The first ionization potential of manganese (Mn) is 7.43 eV.

The element iron (Fe) has a first ionization potential of 7.90 eV.

The element cobalt (Co) has a first ionization potential of 7.88 eV.

What is the first ionization potential of nickel (Ni)? It is 7.64 eV.

Tables give the first ionization potential of copper (Cu) as 7.73 eV.

The element zinc (Zn) has a first ionization potential of 9.39 eV.